First-principles data

According to DFT (PBEsol), PdTe2 (P-3m1) (+2.4% biaxial strain in the (0001) plane, other dimensions held) has a density of states within about 0.2 eV of the Fermi energy of 0.479 states/eV per atom, a mean Fermi velocity ⟨v_F⟩ of 6.295 10⁵ m/s, a Drude plasma energy ħω_p averaged over directions of 5.351 eV, a ħω_p,ab of 5.567 eV, a free-carrier plasma energy in the c direction of 4.889 eV and a direction-averaged resistivity scaling figure of merit (ρ_0λ) of 13.94 10⁻¹⁶ Ω m². Experiment gives PdTe2 (P-3m1) a plasma energy of 4.5 eV (roughly, in the basal plane, at a low temperature, from the optical conductivity's spectral weight, on a single crystal). Experiment gives unstrained PdTe2 (P-3m1) a plasma energy of 4.5 eV (in the basal plane, 10 K, infrared reflectivity).
At the DFT (PBE) level, Li1 Pd7 (Fm-3m, #225) shows a density of states within about 0.2 eV of the Fermi energy of 1.534 states/eV per atom.
At the DFT (PBEsol) level, ordered Ba0.5Sr0.5ZrS3 (P-6m2, #187) (same cell size and shape as BaSrTi2S6) shows a density of states within about 0.2 eV of the Fermi energy of 0.239 states/eV per atom.
At the r2SCAN meta-GGA level, blue gold (AuIn2) ((001) biaxial strain, ε = -3%) shows a density of states within about 0.2 eV of the Fermi energy of 0.319 states/eV per atom, a mean Fermi velocity ⟨v_F⟩ of 12.03 10⁵ m/s and a mean in-plane normal stress in the tension-positive convention of -2.679 GPa.
At the WC level, C1 Hf1 Ti1 W1 (P-6m2, #187) shows a density of states within about 0.2 eV of the Fermi energy of 0.886 states/eV per atom.
At the DFT-LDA level, a sheet of Ge1 S4 Sb2 (180°-twisted bilayer, S-on-Sb stacking) shows a density of states within about 0.2 eV of the Fermi energy of 0.129 states/eV per atom.
According to revPBE, NaCl-type ZrB (same cell size and shape as ZrC) has a density of states within about 0.2 eV of the Fermi energy of 0.515 states/eV per atom and a mean Fermi velocity ⟨v_F⟩ of 6.936 10⁵ m/s.
According to DFT (PBE), Cu3Au-type PdCu3 has a density of states within about 0.2 eV of the Fermi energy of 0.369 states/eV per atom and a mean Fermi velocity ⟨v_F⟩ of 6.313 10⁵ m/s.
According to RPBE, WPdSi (F-43m) has a density of states within about 0.2 eV of the Fermi energy of 1.808 states/eV per atom and a mean Fermi velocity ⟨v_F⟩ of 2.175 10⁵ m/s.
According to vdW-DF-C09, ScPt2In (Fm-3m) has a density of states within about 0.2 eV of the Fermi energy of 0.453 states/eV per atom and a mean Fermi velocity ⟨v_F⟩ of 7.542 10⁵ m/s.
At the r2SCAN meta-GGA level, Au2 Bi1 Sn1 (P-6m2, #187) shows a density of states within about 0.2 eV of the Fermi energy of 0.434 states/eV per atom.
At the DFT (PBEsol) level, Au2 In1 Sb1 (P-6m2, #187) shows a density of states within about 0.2 eV of the Fermi energy of 0.334 states/eV per atom, a mean Fermi velocity ⟨v_F⟩ of 9.601 10⁵ m/s, a Drude plasma energy ħω_p averaged over directions of 6.416 eV, a ħω_p,ab of 6.730 eV, a free-carrier plasma energy in the c direction of 5.739 eV and a direction-averaged resistivity scaling figure of merit (ρ_0λ) of 12.60 10⁻¹⁶ Ω m².
According to DFT-LDA, breithauptite (NiSb) (P63/mmc) (-1.5% uniaxial strain along [0001]) has a density of states within about 0.2 eV of the Fermi energy of 0.496 states/eV per atom, a mean Fermi velocity ⟨v_F⟩ of 6.233 10⁵ m/s, a strain energy per atom of 2.158 meV per atom and a stress along the uniaxial loading direction (positive for tension) of -2.531 GPa.
At the r2SCAN meta-GGA level, ScAuGe (P63mc) (-4.5% biaxial strain in the (0001) plane, other dimensions held) (remark: doubtful) shows a density of states within about 0.2 eV of the Fermi energy of 0.148 states/eV per atom.
At the DFT (PBE) level, Ti2CN (P4/mmm) (on the lattice of Zr2CN) shows a density of states within about 0.2 eV of the Fermi energy of 0.445 states/eV per atom and a mean Fermi velocity ⟨v_F⟩ of 4.621 10⁵ m/s.
At the DFT-LDA level, Cd1 Sc1 (Pm-3m, #221) (same cell size and shape as AgCd) shows a density of states within about 0.2 eV of the Fermi energy of 1.178 states/eV per atom, a mean Fermi velocity ⟨v_F⟩ of 2.954 10⁵ m/s, an arithmetic mean of the Voigt and Reuss shear moduli of 46.67 GPa, a polycrystalline Young's modulus (Hill) of 127.6 GPa, a c11 of 178.1 GPa and a c12 of 151.0 GPa.
At the PBE+D3 level, a sheet of I2 Mg1 O2 Sn1 (Pmm2, #25) (1 ML) shows a density of states within about 0.2 eV of the Fermi energy of 0.403 states/eV per atom.
According to DFT (PBEsol), siderite (FeCO3) (R-3c, #167) ((11-20) biaxial strain, ε = +1%) has a density of states within about 0.2 eV of the Fermi energy of 0.886 states/eV per atom, a degree of spin polarisation around E_F of -100 %, a maximum local spin moment of 3.371 μ_B, a strain energy per atom of 0.990 meV per atom and a mean in-plane normal stress in the tension-positive convention of 1.660 GPa. Experimentally, unstrained FeCO3 (calcite type, R-3c) has an ordered moment of 5 μB (for Fe, neutron diffraction).
At the vdW-DF-cx level, Ti2WRu3 (P4/mmm) shows a density of states within about 0.2 eV of the Fermi energy of 0.640 states/eV per atom.
At the DFT (PBEsol) level, C1 Cr2 N2 Zr1 (I4mm, #107) ((001) biaxial strain, ε = -2.4%) shows a density of states within about 0.2 eV of the Fermi energy of 0.499 states/eV per atom, a degree of spin polarisation around E_F of 17.43 %, a maximum local spin moment of 1.965 μ_B, a strain energy per atom of 24.34 meV per atom and a mean in-plane normal stress in the tension-positive convention of -17.05 GPa.
At the PW91 level, N1 W1 Zr1 (P4/nmm, #129) shows a density of states within about 0.2 eV of the Fermi energy of 0.930 states/eV per atom.
According to DFT (PBE), Fe2Ni2O (Cmmm) (-0.75% uniaxial strain along [001]) has a density of states within about 0.2 eV of the Fermi energy of 0.615 states/eV per atom, a degree of spin polarisation around E_F of -58.94 % and a maximum local spin moment of 2.917 μ_B.
At the DFT-LDA level, C2 Hf1 Mo1 (P-3m1, #164) shows a density of states within about 0.2 eV of the Fermi energy of 0.389 states/eV per atom and a mean Fermi velocity ⟨v_F⟩ of 3.403 10⁵ m/s.
According to DFT (PBE), D022 TaAl3 (I4/mmm, #139) ((110) biaxial strain, ε = -2.4%) has a density of states within about 0.2 eV of the Fermi energy of 0.144 states/eV per atom.